DFT results

Calculations on BiAlV2O8 in P-3m1 with r2SCAN shifted to the HSE06 gap yield a n_∞ of 2.12, an optical permittivity ε_opt of 4.47, a RI at 589 nm of 2.19, a Δn(λ → ∞) of 0.067, a birefringence at 589 nm of 0.051 and a constringence of 21.
Calculations on Pb2ZrTiO6 in R3m, No. 160 with r2SCAN shifted to the HSE06 gap yield a n_∞ of 2.39, an optical permittivity ε_opt of 5.72, a RI at 589 nm of 2.48, a Δn(λ → ∞) of 0.060, a birefringence at 589 nm of 0.073 and a constringence of 21. Measurements on PbZr0.5Ti0.5O3 (alloy, P4mm) find a refractive index of 2.54 (film, ellipsometry at 633 nm). Measurements on PbZr0.5Ti0.5O3 (perovskite, P4mm) find an electronic permittivity of 5.64 (film, spectroscopic ellipsometry).
With r2SCAN+rVV10 shifted to the HSE06 gap, we obtain for Sb3SeBr7 in P3m1, No. 156 a n_∞ of 2.59, an optical permittivity ε_opt of 6.73, a RI at 589 nm of 2.88, a Δn(λ → ∞) of 0.107, a birefringence at 589 nm of 0.154 and a direct absorption onset at α = 1 μm⁻¹ of 2.64 eV.
Calculations on NaLiNb2O4 in P-3m1, No. 164 with r2SCAN shifted to the HSE06 gap yield a n_∞ of 2.74, an optical permittivity ε_opt of 7.50, a RI at 589 nm of 3.09, a Δn(λ → ∞) of 0.945, a birefringence at 589 nm of 1.362 and a direct absorption onset at α = 1 μm⁻¹ of 2.41 eV.
With r2SCAN shifted to the HSE06 gap+SOC, we obtain for BiPO4 in I41/amd, No. 141 a n_∞ of 2.00, an optical permittivity ε_opt of 3.99, a RI at 589 nm of 2.05, a Δn(λ → ∞) of 0.119, a birefringence at 589 nm of 0.125 and a constringence of 28.
With r2SCAN+rVV10 shifted to the HSE06 gap, we obtain for K2MgSnPo4 in I-42m, No. 121 a n_∞ of 2.86, an optical permittivity ε_opt of 8.20, a RI at 589 nm of 4.07, a Δn(λ → ∞) of 0.338, a birefringence at 589 nm of 0.607 and a direct absorption onset at α = 1 μm⁻¹ of 1.87 eV.
With r2SCAN+U+rVV10 shifted to the HSE06 gap, we obtain for K2TiCl4F in P4/mmm a n_∞ of 1.65, an optical permittivity ε_opt of 2.71, a RI at 589 nm of 1.67, a Δn(λ → ∞) of 0.087, a birefringence at 589 nm of 0.098 and a constringence of 36.
With r2SCAN shifted to the HSE06 gap, we obtain for LiY2TaO6 in R3, No. 146 a n_∞ of 1.93, an optical permittivity ε_opt of 3.72, a RI at 589 nm of 1.96, a Δn(λ → ∞) of 0.043, a birefringence at 589 nm of 0.046 and a constringence of 42.
Calculations on PtSe2Br2 in C2/m, No. 12 with r2SCAN+rVV10 shifted to the HSE06 gap yield a n_∞ of 3.35, an optical permittivity ε_opt of 11.2, a RI at 589 nm of 4.55, a Δn(λ → ∞) of 0.692, a birefringence at 589 nm of 1.834 and a direct absorption onset at α = 1 μm⁻¹ of 1.55 eV.
With r2SCAN shifted to the HSE06 gap, we obtain for RbSmMo2O8 in Pbcn, No. 60 a n_∞ of 1.91, an optical permittivity ε_opt of 3.67, a RI at 589 nm of 1.96, a Δn(λ → ∞) of 0.019, a birefringence at 589 nm of 0.018 and a constringence of 30.
With r2SCAN shifted to the HSE06 gap, we obtain for Mg8B5N10I in Imma, No. 74 a n_∞ of 1.81, an optical permittivity ε_opt of 3.26, a RI at 589 nm of 1.84, a Δn(λ → ∞) of 0.243, a birefringence at 589 nm of 0.259 and a constringence of 34.
With r2SCAN+rVV10 shifted to the HSE06 gap, we obtain for CuC3N3H4Br in P-1, No. 2 a n_∞ of 1.80, an optical permittivity ε_opt of 3.25, a RI at 589 nm of 1.84, a Δn(λ → ∞) of 0.225, a birefringence at 589 nm of 0.250 and a constringence of 25.
With r2SCAN+rVV10 shifted to the HSE06 gap, we obtain for C17H16O5 in P-1, No. 2 a n_∞ of 1.94, an optical permittivity ε_opt of 3.76, a RI at 589 nm of 2.16, a Δn(λ → ∞) of 0.748, a birefringence at 589 nm of 1.162 and a direct absorption onset at α = 1 μm⁻¹ of 2.85 eV.
Calculations on Gd3ONTe2 in Pnma with r2SCAN shifted to the HSE06 gap yield a n_∞ of 2.72, an optical permittivity ε_opt of 7.40, a RI at 589 nm of 3.11, a Δn(λ → ∞) of 0.106, a birefringence at 589 nm of 0.452 and a direct absorption onset at α = 1 μm⁻¹ of 1.69 eV.
With r2SCAN+rVV10 shifted to the HSE06 gap, we obtain for Cs2AgCuCl4 in Fddd, No. 70 a n_∞ of 1.72, an optical permittivity ε_opt of 2.97, a RI at 589 nm of 1.75, a Δn(λ → ∞) of 0.035, a birefringence at 589 nm of 0.036 and a constringence of 39.
With r2SCAN+rVV10 shifted to the HSE06 gap, we obtain for Cs3AsS4 in I-43m, No. 217 a n_∞ of 1.93, an optical permittivity ε_opt of 3.72, a RI at 589 nm of 1.99, a constringence of 19, a direct absorption onset at α = 1 μm⁻¹ of 3.76 eV and a calculated onset energy in excess of the band gap E_g of 0.32 eV.
Calculations on KLiO in Cmce with r2SCAN shifted to the HSE06 gap yield a n_∞ of 1.66, an optical permittivity ε_opt of 2.76, a RI at 589 nm of 1.69, a Δn(λ → ∞) of 0.121, a birefringence at 589 nm of 0.135 and a constringence of 30.
With r2SCAN+rVV10 shifted to the HSE06 gap, we obtain for K2LiGaSb2 in Ibam, No. 72 a n_∞ of 2.91, an optical permittivity ε_opt of 8.46, a RI at 589 nm of 3.57, a Δn(λ → ∞) of 0.313, a birefringence at 589 nm of 0.717 and a direct absorption onset at α = 1 μm⁻¹ of 1.56 eV.
With r2SCAN+rVV10 shifted to the HSE06 gap, we obtain for BaTiSe3 in Cc, No. 9 a n_∞ of 3.34, an optical permittivity ε_opt of 11.2, a RI at 589 nm of 3.44, a Δn(λ → ∞) of 0.599, a birefringence at 589 nm of 0.219 and a direct absorption onset at α = 1 μm⁻¹ of 0.95 eV. Experimentally, BaTiSe3 (P31c) has a refractive index of 3.2 (in the basal plane, polarised FTIR with ellipsometry).
With r2SCAN+rVV10 shifted to the HSE06 gap, we obtain for Sr5Sb4 in Cmce a n_∞ of 3.06, an optical permittivity ε_opt of 9.34, a RI at 589 nm of 3.61, a Δn(λ → ∞) of 0.102, a birefringence at 589 nm of 0.135 and a direct absorption onset at α = 1 μm⁻¹ of 1.00 eV.
With r2SCAN shifted to the HSE06 gap+SOC, we obtain for Ce2N2Te in I4/mmm, No. 139 a n_∞ of 3.49, an optical permittivity ε_opt of 12.2, a RI at 589 nm of 4.07, a Δn(λ → ∞) of 0.291, a birefringence at 589 nm of 0.030 and a direct absorption onset at α = 1 μm⁻¹ of 1.30 eV.
With r2SCAN shifted to the HSE06 gap, we obtain for IrSbS in Pca21, No. 29 a n_∞ of 3.61, an optical permittivity ε_opt of 13.0, a RI at 589 nm of 4.17, a Δn(λ → ∞) of 0.010, a birefringence at 589 nm of 0.025 and a direct absorption onset at α = 1 μm⁻¹ of 2.34 eV.
Calculations on Fe2ZrO5 in Cmcm, No. 63 with r2SCAN+U shifted to the HSE06 gap yield a n_∞ of 2.09, an optical permittivity ε_opt of 4.38, a RI at 589 nm of 2.17, a Δn(λ → ∞) of 0.018, a birefringence at 589 nm of 0.035 and a constringence of 19.
Calculations on CsMgPdF6 in Imma, No. 74 with r2SCAN shifted to the HSE06 gap yield a n_∞ of 1.65, an optical permittivity ε_opt of 2.72, a RI at 589 nm of 1.73, a Δn(λ → ∞) of 0.195, a birefringence at 589 nm of 0.329 and a direct absorption onset at α = 1 μm⁻¹ of 2.89 eV.